Simulation summary

Cs2MgU2S6 in C2/m; r²SCAN+rVV10; occupied S 3p band centre relative to EF: -3.18 eV
Cu2CdSiTe4 in #31; PBEsol; E_form: -0.1 eV/atom
AuGa5Te8 in P-42m; r2SCAN; E_form: -0.4 eV/atom
Tm5S7 in #12; r2SCAN (remark: 4f moments left out); magnetic moment per atom: 0.0 μB/atom
TaPt5 in #12; r2SCAN; Fermi-level DOS including spin-orbit effects: 0.48 per eV per atom; cohesion energy calculated with SO coupling: 6.09 eV/atom
CdBe3S3Se in #25, uniaxial strain ∥ [100]: +3%, transverse dimensions constant; MACE-MPA-0 (machine-learned potential); frequency of the lowest Γ-point optical mode (negative values denote imaginary frequencies): 68.18 1/cm
epsilon-TiO; PBEsol; average volume per atom: 10 Å3/atom; vs measured: TiO (Fm-3m): volume = 9.11 Å³/atom (diffraction)
HfPt5P in #123; r2SCAN; nearest-neighbour bond length d(Pt–P): 2.46 Å; nearest-neighbour bond length d(Hf–Pt): 2.82 Å
low quartz (SiO2), vacancy-vacancy pair (Va_Si–Va_O); HSE06 (remark: v_O–v_Si(-2) may not be converged; v_O–v_Si(-4) may not be converged); (-2/-4) CTL above the VBM: 7.76 eV; (-2/-4) CTL below the CBM: 0.02 eV
HfO2 in Pca21, Al on Hf's site next to Y on Hf's site; HSE06; association energy (isolated defects minus complex) for Fermi level in the middle of the gap: -0.01 eV; association energy (isolated defects minus complex) for Fermi level at the conduction band minimum: -0.01 eV; association energy (isolated defects minus complex) for neutral pair from neutral constituents: 1.34 eV
amorphous As0.5S0.5; r²SCAN+rVV10 (remark: a learned potential made the glass); harmonic heat capacity at 500 K: 0.450 kJ/(kg K); harmonic heat capacity at 600 K: 0.455 kJ/(kg K)
CoPd6Cu3 in P21/m; r2SCAN; partial DOS of Co 3d states at EF per eV and Co atom: 0.46; partial DOS of Pd 4d states at EF per eV and Pd atom: 0.47; partial DOS of Cu 3d states at EF per eV and Cu atom: 0.16